Calculated properties

Li(110) on an AlN(11-20) substrate, coincidence cell 2 | r²SCAN+rVV10 with HSE06 band edges (remark: this method failed a lab check: a barrier's change between two metals on one substrate) | Schottky barrier to the conduction band 2.40 eV | Schottky barrier to the valence band 3.24 eV
orthorhombic ScGaAl2N4 (Cmmm, no. 65), 8 GPa | DFT-HSE06 | calculated smallest valence-to-conduction band gap at the same k-point 3.592 eV
MgS(100)/AgBr(100) heterojunction | r²SCAN+rVV10 with HSE06 band edges | valence band lineup (MgS measured from AgBr) -0.757 eV | conduction band lineup (MgS measured from AgBr) 1.13 eV
orthorhombic As2SO6 (P2_12_12, no. 18) | r²SCAN+rVV10 | frequency of the highest phonon mode 1304 cm⁻¹ | highest LO phonon frequency at Γ 1304 cm⁻¹ | ⟨ω_ph⟩ 445 cm⁻¹ | T_D derived from the average phonon frequency 853 K | widest phononic band gap 121 cm⁻¹ | vibrational zero-point energy 82.7 meV atom⁻¹
tetragonal GaAlSb2 (I-42d, no. 122), Sb antisite on the Al site | r²SCAN+rVV10 with HSE06 band edges (remark: further charges may be stable) | charge-state transition level (2+/1+) referenced to the VBM 0.36 eV | charge-state transition level (2+/1+) under the CBM 1.05 eV | charge-state transition level (1+/0) referenced to the VBM 0.84 eV | charge-state transition level (1+/0) under the CBM 0.58 eV | charge-state transition level (0/2-) referenced to the VBM 1.26 eV | charge-state transition level (0/2-) under the CBM 0.15 eV
tetragonal Zr2CoCuSn2 (I-42d, no. 122), H at an interstitial site | DFT-r2SCAN | volume occupied by a single inserted H atom 2.3 Å³ | total magnetic moment of the cell with one extra H atom relative to the pristine cell 0.00 μ_B
cubic TiIrRhGa (F-43m, no. 216) | DFT-PBEsol | atomic volume 14.0 Å³/atom
tetragonal SiO(SO3) (I-4, no. 82) | r²SCAN+rVV10 | formation energy per atom -1.96 eV atom⁻¹
triclinic ZnMoO4 | DFT-r2SCAN | static dielectric constant 8.5; vs experiment: static permittivity = 8.67 (ceramic, microwave frequency)
orthorhombic Zr3ZnS (Cmcm, no. 63) | DFT-r2SCAN | calculated band gap 0.00 eV
orthorhombic Cu4VO4 (Pban, no. 50) | r²SCAN+U | formation energy per atom -1.11 eV atom⁻¹
Sr2Bi2Se5 (P-3m1) | r²SCAN+rVV10 | bulk modulus K 38 GPa
NbV5Sn2 (P-4m2) | DFT-r2SCAN | free-carrier plasma frequency 1.40 eV | v_F,rms 1.24 ×10⁵ m/s | lowest free-carrier plasma energy 1.32 eV | maximum plasma energy ħω_p 1.54 eV
KSrCuBr4 (P21/m) | r²SCAN+rVV10 | abs(C_Q) for Sr 33.2 MHz | highest Sr NQR frequency 5.37 MHz | electric field gradient V_zz at Cu -0.56 ×10²¹ V/m² | EFG asymmetry (Cu) 0.05 | abs(C_Q) for Cu 2.97 MHz | highest Cu NQR frequency 1.48 MHz
rhombohedral LiTbSe2 (R-3m, no. 166), Br dopant on a Se site | DFT-HSE06 (remark: further charges may be stable; 4f levels left out) | charge-state transition level (1+/0) referenced to the VBM 2.29 eV | charge-state transition level (1+/0) under the CBM 0.02 eV
monoclinic LiClO4·H2O (C2/c, no. 15) | DFT-r2SCAN | elastic constant C46 0.1 GPa
Pb6B10O21 (P-1), Cl on O's site, site 2i at 0.45 0.78 0.47, in the growth that favours it most | r²SCAN with HSE06 band edges (remark: further charges may be stable) | formation energy (E_F = E_g/2) 1.80 eV
wurtzite-stannite Cu2CdSiS4, Ge dopant on a Cu site, 1 out of 8 | DFT-HSE06 (remark: doubtful: it includes the strain energy of another functional's geometry) | substitution energy 2.97 eV
orthorhombic Al (Cmcm, no. 63) | DFT-r2SCAN | atomic volume 17.3 Å³/atom; vs experiment: Al (Fm-3m): volume = 16.60 Å³/atom (diffraction)
monoclinic C2H9Cl2NNiO4 (P2_1, no. 4) | r²SCAN+U+rVV10 | ΔE_hull 66 meV atom⁻¹ | density ρ 2.21 g cm⁻³
tetragonal MoFeIr2 (P4/mmm, no. 123) | PBEsol+DMFT | largest persistent d-electron local moment in the paramagnet 0.411 μ_B | largest instantaneous d-shell magnetic moment 1.871 μ_B | mass enhancement m*/m 1.317
tetragonal YMgGa3 (I-4m2, no. 119) | DFT-r2SCAN | mean atoms-in-molecules (AIM) charge on Y 1.60 e | mean atoms-in-molecules (AIM) charge on Mg 1.54 e | mean atoms-in-molecules (AIM) charge on Ga -1.05 e
monoclinic Sr2Ir2Zn3Ga (Cm, no. 8) | DFT-r2SCAN | average volume of strontium atoms by Bader partitioning 19.9 Å³ | average volume of iridium atoms by Bader partitioning 26.9 Å³ | average volume of zinc atoms by Bader partitioning 18.9 Å³ | average volume of gallium atoms by Bader partitioning 19.8 Å³
α-WO3 (P4/ncc, no. 130) | DFT-r2SCAN | hole effective mass in the ab plane 4.5 m_e | m_h* along c 1.4 m_e